Computed values

crystal  symmetry  case  functional  calculated Eg [eV]  measured
smithsonite (ZnCO3)  R-3c  -  PBE  3.79  -
RbTlS  P4/nmm  -  HSE06  1.46  -
Sr4Co3O9  Cm  -  r2SCAN+U  1.39  -
Li2Fe3Mo3O8  C2/m  -  r2SCAN+U  0.51  -
TiAl2  Cmcm  -  LAK  0.00  -
stishovite (SiO2)  P42/mnm  +2% uniaxial strain along [100]  GW (G0W0 from PBE)  8.27  unstrained SiO2 (P42/mnm): optical gap 8.75 eV (single crystal, 290 K, optical absorption threshold)
MgCdIn4Se8  F-43m  -  r2SCAN  1.06  -
cubic boron arsenide  -  uniaxial [001] strain of +2.4%, laterally clamped  GW (G0W0 from PBE)  1.61  unstrained BAs (F-43m): band gap 1.8 eV (approximate value)